DFT results

* AgIn₂AsS₂ [I4̄m2, #119], under an applied pressure of 1 GPa: HSE06 min. optical phonon freq. at Γ (imag. as negative) 40.94 1/cm
* chalcopyrite copper gallium disulfide [I4̄2d, #122]: HSE06 computed smallest direct band-gap energy E_g,dir 2.15 eV, bandgap calculated with spin–orbit coupling (SOC) 2.14 eV [lab value: band gap = 2.5 eV (10 K, free-exciton photoluminescence), band gap = 2.4 eV (chalcopyrite, direct)]
* Na3Ca2NpS6 [C2/m]: r²SCAN Np–S nearest-neighbor distance 2.62 angstrom, Ca–S nearest-neighbor distance 2.82 angstrom, Na–S nearest-neighbor distance 2.86 angstrom
* manganese metastannate [R3c, #161]: r²SCAN+U vibrational free energy at 50 K 63 meV per atom, vibrational free energy at 100 K 61 meV per atom, vibrational free energy at 200 K 53 meV per atom, vibrational free energy at 298 K 36 meV per atom, vibrational free energy at 600 K -51 meV per atom, vibrational free energy at 1000 K -223 meV per atom
* Ti₂MoGe₂ [C2/m, #12]: GGA-PBEsol formation energy from the elements -0.28 eV per atom
* Sn₃S₂Se₂Te₂ [P3m1, #156]: r²SCAN+rVV10 atomic volume 27.2 Å3/atom
* Ge(110) [Fd3̄m]/SiGe(110) [F4̄3m] stack: r²SCAN+rVV10 work of separation 2.97 J/m^2, minimum film–substrate interatomic distance 2.39 angstrom, dipole at the interface 0.03 eV
* K₂MgCrF₆ [I4/mmm, #139]: r²SCAN+U average spin moment per Cr atom including induced moments 4 Bohr magnetons
* Ca2PtO4 [Pbam], holes: HSE06 + spin-orbit coupling 300 K Seebeck coefficient when doped to 1e+18 carriers per cubic centimeter 641 μV K⁻¹, 300 K Seebeck coefficient when doped to 1e+19 carriers per cubic centimeter 443 μV K⁻¹, 300 K Seebeck coefficient when doped to 1e+20 carriers per cubic centimeter 254 μV K⁻¹, 300 K Seebeck coefficient when doped to 1e+21 carriers per cubic centimeter 100 μV K⁻¹
* BaTiGe₂O₇ [C2, #5]: r²SCAN specific isochoric heat capacity c_v at T = 298 K 0.464 kJ/(kg K)
* Ba8RhN2 [C2/m]: r²SCAN+rVV10 μ_0M 0.013 T, spin polarization of the density of states at the Fermi level -5 %
* KFeHBP2O9 [P-1]: HSE06 largest sphere-integrated Fe moment magnitude 4.10 Bohr magnetons